crystal	symmetry	system	method	remark	result	measured
a-Si₀.₈₃₃C₀.₀₇₇N₀.₀₉:H (22 at.% H, mass density 2.010 g cm⁻³)	-	-	r2SCAN+rVV10	a learned potential made the glass; the alloy has partly unmixed	P -0.8 GPa	-
KLaO₂	R3̄m	n-type carriers	r2SCAN+SOC	-	highest power factor normalised by the relaxation time at 300 K 13 ×10¹⁰ W/(m K² s); highest power factor normalised by the relaxation time at 600 K 35 ×10¹⁰ W/(m K² s); highest power factor normalised by the relaxation time at 900 K 62 ×10¹⁰ W/(m K² s)	-
Rh₆In₂C	Fm3̄m	-	r2SCAN	-	small-sphere absorption in water over the 400–700 nm range 16 μm²/μm³; small-sphere absorption in water over the 700–1350 nm range 4.0 μm²/μm³	-
La3Mg3IrAu2	P-62m	-	r2SCAN	-	bare Drude plasma energy 3.64 eV; minimum unscreened plasma energy over polarizations 3.16 eV; lowest plasmon energy 11.45 eV; −ε_1/ε_2 at 633 nm 0.58; α_s (opaque sample) 39 %; daylight transmittance of a 10 nm film 36 %	-
2D heterostructure BiITe/SnS₂	-	-	r2SCAN+rVV10 with HSE06 band edges	-	conduction-band edge of the top layer above that of the bottom layer 0.227 eV	-
CaNiPt₃B	Cmmm	-	r2SCAN	-	total magnetic moment per atom 0.00 μB per atom	-
Cd₆STe₅	P3m1	-	PET-MAD-S 1.6 (machine-learned potential)	without LO-TO splitting	ω_max(Γ) 265 1/cm	-
Pd₆GaSn₂	P6̄2m	-	r2SCAN	-	calculated electronic band gap E_g with SOC included 0.00 eV	-
RbAsS₂	C2/c	-	r2SCAN+rVV10	-	volumetric mass density 3.10 g/cm^3; decomposition energy ΔE_d (compound minus competing phases) 49 meV atom⁻¹; E_coh 3.24 eV atom⁻¹	-
CsZr2(AsO4)3	R-3c	-	r2SCAN	-	mean vibrational wavenumber of the Cs sublattice 57 1/cm; mean vibrational wavenumber of the Zr sublattice 231 1/cm; mean vibrational wavenumber of the As sublattice 343 1/cm; mean vibrational wavenumber of the O sublattice 445 1/cm	-
V₃CoNi₂Si₃	P3m1	-	r2SCAN	-	density of electronic states g(E) within roughly 0.2 eV on either side of the Fermi level 0.764 states/eV per atom	-
K₅CuSb₂	R3̄m	-	r2SCAN+rVV10	without LO-TO splitting	ω_max(Γ) 248 1/cm	-
Y₆NbSe₁₂	R3̄	-	revTPSS	-	density of electronic states g(E) within roughly 0.4 eV on either side of the Fermi level 0.497 states/eV per atom	-
Cu₂InAlSe₂S₂	P1	-	r2SCAN	-	volume 21.3 Å³ per atom	-
BaO	P4₂/mnm	-	SevenNet-0 (machine-learned potential)	without LO-TO splitting	ω_max(Γ) 351 1/cm	BaO (Fm-3m): highest zone-centre phonon = 146 cm⁻¹ (infrared TO mode)
V₃GaC₂	P6₃/mmc	-	rVV10	-	volume 11.2 Å³ per atom	-
HfSi₂O₆	Cm	-	r2SCAN	-	hole effective mass (harmonic mean over directions) 1.818 mₑ	-
Ba2InAl4Ge3	P-4m2	-	r2SCAN	-	density of states at the Fermi level 0.34 per eV per atom	-
R-3c AlF3(01-12) on P63mc AlN(10-10)	-	-	r2SCAN+rVV10	-	interfacial work of separation 1.38 J/m²; shortest distance across the interface 1.75 Å; interfacial dipole energy 2.26 eV	-
Hf₂SnC	R3m	-	r2SCAN	-	bulk modulus 146 GPa	Hf2SnC (211 MAX phase, hexagonal, P63/mmc): bulk modulus = 169 GPa (powder, 300 K, high-pressure energy-dispersive XRD in DAC)
BaAcMnS₄	Cmcm	-	r2SCAN	-	magnitude of the Mn quadrupole coupling constant 15.5 MHz; highest Mn NQR frequency 4.66 MHz; V_zz(Ac) -14.5 ×10²¹ V/m²; Ac-site field-gradient asymmetry parameter 0.13	-
Sr₁₆Ni₁₅PdO₄₈	Cm	-	r2SCAN+U	-	shear modulus 50 GPa; E 128 GPa	-
Sc₂FeIn	P4/mmm	(110) facet, 4.5 Å thick layer	PET-OMat-S (machine-learned potential)	-	surface energy per unit area 1.13 J/m²	-
Ba5SnTe6	C2/m	Te vacancy, site 4i at 0.26 0 0.74	r2SCAN+rVV10 with HSE06 band edges	further charges may be stable	(2+/+) CTL above the VBM 1.50 eV; (2+/+) CTL below the CBM 0.80 eV; (+/0) CTL above the VBM 1.82 eV; (+/0) CTL below the CBM 0.47 eV	-